Simulation summary

MACE-MPA-0 (machine-learned potential) run on MgRu2 (Fd-3m) finished: formation energy per atom = 0.17 eV/atom
hybrid DFT (HSE06) run on AgLuTe2 (R3m) finished: calculated min. direct gap = 2.34 eV, density = 7.11 g/cm^3, decomposition energy ΔE_d (compound minus competing phases) = -22 meV atom⁻¹; vs experiment: AgLuTe2 (trigonal, CuScS2 type, P3m1): density = 8.06 g/cm³ (X-ray)
GFN1-xTB (tight binding) run on c-boron phosphide, uniaxially strained by -3% along [111], zero transverse strain finished: E(ε) − E(0) = 13.23 meV atom⁻¹, axial stress under uniaxial loading (tensile positive) = -12.11 GPa
r2SCAN+U run on CoZrI5F (P1) finished: density = 4.41 g/cm^3, decomposition energy ΔE_d (compound minus competing phases) = 78 meV atom⁻¹
DFT (r2SCAN) run on SrPt6P2 (Pa-3) finished: frequency of the lowest-lying optical mode = 52 cm-1, highest zone-centre vibrational wavenumber excluding the longitudinal-optical (LO) shift = 442 cm-1, vibrational frequency of strontium moving in phase with its own copies = 121 cm-1
PBEsol+DMFT at 600 K with J = 1.25 eV and a fixed double counting, paramagnetic run on Cs2Co2O5 (R-3m), j: 1.25, double counting: fixed, kelvin: 600 finished: largest dynamically screened local magnetic moment along a single axis in the paramagnetic phase (DMFT) = 2.4 μ_B, largest equal-time local moment ⟨m_z²⟩^(1/2) from dynamical mean-field theory (DMFT) = 2.68 μ_B
hybrid DFT (HSE06) run on YAlAc2O6 (Fm-3m) finished: calculated band gap = 4.89 eV
DFT (r2SCAN) run on Mn3Al2Si4 (C222), spin-restricted finished: density = 5.21 g/cm^3, E_coh = 4.12 eV/atom, Fermi-level density of states = 0.92 per eV per atom
DFT (r2SCAN) run on double perovskite Sr2ScSbO6 (P21/c) finished: optical permittivity ε_opt = 3.90, wavenumber of the lowest optical phonon at the Γ point = 71 cm-1, highest optical phonon frequency for q → 0 including the nonanalytic term = 778 cm-1, average frequency ω_avg of the polar lattice vibrations = 181 cm-1
RPBE run on AlB2-type ZrB2 (P6/mmm), at 5 GPa finished: average volume per atom = 10.2 A^3/atom; vs experiment: ZrB2 (P6/mmm) at ambient pressure: volume = 10.18 Å³/atom (diffraction)
DFT (r2SCAN) run on MgRhCu4 (Cmmm) finished: density = 8.35 g/cm^3, decomposition energy ΔE_d (compound minus competing phases) = 42 meV atom⁻¹, E_coh = 3.90 eV/atom, Fermi-level density of states = 0.35 per eV per atom
DFT (r2SCAN) run on KLi2Gd2As3 (R-3m) finished: largest local moment = 7.03 μ_B, volume magnetization μ_0M = 0.00 T, min(E_non-FM) − E_FM = -4 meV per magnetic atom
DFT (r2SCAN) run on AgAsO3 (C2/m) finished: density = 6.04 g/cm^3, E_coh = 3.81 eV/atom
DFT-PBE run on C14 CaMg2 finished: bulk modulus B_0 = 30 GPa; vs experiment: bulk modulus = 31.5 GPa (single crystal, Hill average of measured single-crystal elastic constants)
PBE+D3(BJ) run on 2H-SnS2 (P-3m1), sheet, 3 layers finished: cleaving energy = 0.33 J/m2
DFT (r2SCAN) run on LaRhTe (R3m) finished: formation energy per atom = -1.27 eV/atom
DFT (LDA) run on ZrSiC2 (R3m), (11-20) surface, 6.6 Å film finished: calculated minimum direct energy gap = 0.828 eV
r2SCAN+rVV10 run on KBiSe2 (R-3m) finished: magnetic moment per atom = 0.00 μ_B/atom
hybrid DFT (HSE06) run on IrVO4 (Cmcm) finished: calculated min. direct gap = 1.95 eV
DFT (r2SCAN) run on Y2Mg2Zn (I4/mmm) finished: density = 3.92 g/cm^3, decomposition energy ΔE_d (compound minus competing phases) = 39 meV atom⁻¹, E_coh = 2.82 eV/atom, Fermi-level density of states = 0.80 per eV per atom
r2SCAN+D3(BJ) run on Li4Al3GaC4 (P-43m) finished: formation energy per atom = -0.17 eV/atom
r2SCAN+rVV10 run on Hf5CSb3 (P63/mcm) finished: average volume per atom = 19.0 A^3/atom
the Bethe-Salpeter equation (on r2SCAN's bands) run on Si(OH)2F2 (P21/c) finished: total oscillator strength of the lowest bright exciton = 1.40 per nm³, E(S_1) − E(T_1) = 341.2 meV, lowest bright exciton oscillator strength for optimally polarised light = 4.2 per nm³, S_1 exciton binding energy (BSE) = 1.058 eV, energy of the first bright exciton relative to the lowest singlet exciton = 651 meV, energy spacing from the lowest singlet exciton (S_1) to the first nondark one = 651 meV
DFT (r2SCAN) run on potassium tetrafluoroaluminate (KAlF4) (Cm), spin-restricted finished: calculated min. direct gap = 8.06 eV
DFT (r2SCAN) run on barium calcium tungstate (Ba2CaWO6) (Fm-3m) finished: density = 6.65 g/cm^3, decomposition energy ΔE_d (compound minus competing phases) = -67 meV atom⁻¹, E_coh = 6.19 eV/atom
DFT (r2SCAN) run on copper tantalum telluride (Cu3TaTe4) (P-43m) (remark: without LO-TO splitting) finished: highest-frequency Γ mode without LO–TO splitting = 225 cm-1
r2SCAN+rVV10 run on KPb2Br5 (I4/mcm) finished: highest zone-centre vibrational wavenumber excluding the longitudinal-optical (LO) shift = 148 cm-1, frequency ω of the phonon with the highest Raman intensity = 137 cm-1, scattering efficiency S of the strongest band at Raman shifts above 50 cm⁻¹ = 902.8 10⁻⁹ per cm and steradian, total Raman scattering efficiency above 50 cm⁻¹ (excluding LO modes) = 1952.5 10⁻⁹ per cm and steradian, area fraction of the most intense Raman band among all bands above 50 cm⁻¹ (excluding longitudinal modes) = 46 %
PET-OMAD-S (machine-learned potential) run on B20 iron monosilicide, pressure: 3 GPa finished: average volume per atom = 10.5 A^3/atom
PBE+D3(BJ) run on zirconium ditelluride (ZrTe2) (P-3m1), ultrathin sheet, 3-layer stack finished: cleaving energy = 0.60 J/m2
hybrid DFT (HSE06) run on BaCu2Se2 (I4/mmm) finished: calculated min. direct gap = 1.21 eV; vs experiment: BaCu2Se2 (Pnma): band gap = 1.8 eV (powder, 295 K, diffuse reflectance)
DFT-PBE run on barium chromate (BaCrO4) (I41/a) finished: average volume per atom = 16.1 A^3/atom; vs experiment: BaCrO4 (Pnma): volume = 15.38 Å³/atom (diffraction)
DFT-PBE run on SnGeSi (11-20) surface (P3m1), H-capped slab of thickness 6.2 Å (remark: doubtful: it includes the strain energy of another functional's geometry) finished: surface formation energy with respect to the bulk and H2 molecules = 0.150 J/m2